1. HfInSc (space group I4mm): DFT-r2SCAN resistivity times mean free path along worst axis 38.9 ×10⁻¹⁶ Ω m²
2. AgCu4Ga3Y2 (space group P-4m2): DFT-r2SCAN mean Bader basin volume (Y) 16.1 Å³, mean Bader basin volume (Cu) 16.5 Å³, mean Bader basin volume (Ag) 20.4 Å³, mean Bader basin volume (Ga) 18.0 Å³
3. BeCl4Cs2 (space group Pnma): r2SCAN0 volume 31.0 Å³/atom
4. LaPtSi2 (010) (space group Cmcm), top layer La, then Si and, on the other side, top layer Pt, then 2 Si: DFT-r2SCAN mean surface energy 1.71 J/m², mean tensile surface stress averaged over directions 1.9 N/m
5. Ag2BaGeSSe3 (space group P1), uniaxial strain ε = +1% along [100]: CAM-B3LYP theoretical band gap 3.76 eV
6. P-3m1 MgI2(0001) on I222 Ag2BaSnS4(100): r2SCAN+rVV10 with HSE06 band edges valence offset (film less substrate) -1.60 eV, conduction offset (film less substrate) 1.22 eV
7. Cu4Sn (space group I4/m): DFT-PBEsol volume 13.3 Å³/atom
8. YScAsSe (space group R3m): DFT-r2SCAN shear modulus 52.4 GPa, Young's modulus 130 GPa, Poisson ratio 0.24, density 5.27 g/cm³, hydrostatic bulk modulus 82.0 GPa, universal anisotropy index 0.09
9. AlCo2Zr6 (space group Immm): DFT-r2SCAN states at the Fermi level per eV per atom of its element (Zr 4d) 0.95, states at the Fermi level per eV per atom of its element (Co 3d) 0.52, states at the Fermi level per eV per atom of its element (Al 3p) 0.21
10. Al2LaNi (space group Cmcm): DFT-r2SCAN bulk modulus 82 GPa
11. PtS2V (space group R-3m): DFT-r2SCAN states at the Fermi level per eV per atom of its element (Pt 5d) 0.43, states at the Fermi level per eV per atom of its element (V 3d) 0.56, states at the Fermi level per eV per atom of its element (S 3p) 0.079
12. GeO16Sn7 (space group Immm), Va_Ge defect, at the allowed chemical potentials that minimize its formation energy: r2SCAN with HSE06 band edges formation energy with Fermi level at valence band top (charge -4) 17.16 eV
13. Ta2TiW3 (space group P4/mmm): r2SCAN+SOC volume 16.5 Å³/atom
14. AgMnTe2Tl (space group F222): DFT-HSE06 volume 29.8 Å³/atom
15. AlBiO6Sb (space group P-31c): DFT-r2SCAN field gradient Vzz (O) -10.2 ×10²¹ V/m², field gradient's asymmetry (O) 0.83, quadrupole coupling size (O) 6.32 MHz, highest NQR line (O) 1.72 MHz
16. LiNb4O6 (space group Pmmm): DFT-r2SCAN volume 12.8 Å³/atom
17. Li2Se3Sn (space group Cc): r2SCAN+rVV10 density 4.05 g/cm³, energy above competing phases -7 meV/atom, cohesive energy 3.42 eV/atom [measured: Li2Se3Sn (monoclinic): density = 4.078 g/cm³ (single crystal, calculated from X-ray cell)]
18. MgO5RhSr2 (space group Cmc2_1): DFT-r2SCAN effective density of valence states at 300 K 4.2e+20 per cm³, distance to the next valence band of its spin 0.00 eV, distance to the valence top of the other spin 0.11 eV
19. Mg3Se2S (space group Cc): DFT-r2SCAN r2SCAN gap without the coupling 3.54 eV
20. Ge2NbSi4V2 (space group Fmm2): DFT-PBEsol volume 13.8 Å³/atom
21. Se2Zr (space group P-3m1), Fe_i defect: the study of a defect (r2SCAN+rVV10, against HSE06's band edges) defect's formation energy in mid-gap, under the growth that favours it -0.22 eV, interstitial's formation energy in mid-gap, from its element -0.22 eV
22. GeMn2Ni5 (space group Pbam): DFT-r2SCAN quadrupole coupling size (Ge) 12.1 MHz, highest NQR line (Ge) 1.94 MHz
23. Co2Ti10N5I3 (space group P-4m2), wavelength: 555, thickness: 200: DFT-r2SCAN least plasma energy over polarisations 0.01 eV, ratio of the second-greatest to the greatest of the three principal plasma energies 1, reflectance at 555 nm 31 %, plasmonic quality −ε1/ε2 at 555 nm 0.00, lightness L* 63, redness a* 8
24. CsNbS4Sr (space group P2_1/m): DFT-HSE06 theoretical least direct gap 3.16 eV, theoretical band gap with spin-orbit coupling 3.11 eV
25. CuPt-ordered AsIn2P, Sn_In defect, 3a site, fractional coordinates 0, 0, 0, growth limit where the defect forms most readily: r2SCAN+rVV10 with HSE06 band edges formation energy with Fermi level in mid gap -0.20 eV
26. AuTe2Y (space group Amm2): r2SCAN+rVV10 bulk modulus 63 GPa
27. Mg2(PO4)Cl (space group Pna21): DFT-r2SCAN powder d 0.18 pm/V, largest d with pump and harmonic polarised alike 0.28 pm/V, Miller ratio 0.040 pm/V
28. LiTeO2Cl (space group P21/m): r2SCAN+rVV10 nearest neighbours (Te–O) 1.84 Å, nearest neighbours (Li–O) 1.98 Å, nearest neighbours (Li–Cl) 2.38 Å
29. L12 FePt3 (space group Pm-3m), +3% uniaxial strain along [110]: MACE-MPA-0 (machine-learned potential) (remark: not the ground state) lowest optical phonon at the zone centre (negative if imaginary) 103.6 cm⁻¹
30. zircon-type ErO4V: AM05 isotropic shear modulus 54.3 GPa, isotropic Young's modulus 144 GPa, isotropic Poisson's ratio 0.328, elastic constant C11 252 GPa, elastic constant C12 51.0 GPa, elastic constant C13 87.7 GPa [measured: C11 = 256.6 GPa (Brillouin scattering), C12 = 53 GPa (Brillouin scattering), C13 = 79 GPa (Brillouin scattering)]
31. CsCl-type AlIr, (110) plane strained biaxially by +1.5%: DFT-HSE06 lowest optical phonon at the zone centre (negative if imaginary) 258.2 cm⁻¹
32. PdAuGa2 (space group C2/m): DFT-r2SCAN states at the Fermi level per eV per atom of its element (Pd 4d) 0.24, states at the Fermi level per eV per atom of its element (Au 5d) 0.12, states at the Fermi level per eV per atom of its element (Ga 4s) 0.082, states at the Fermi level per eV per atom of its element (Ga 4p) 0.42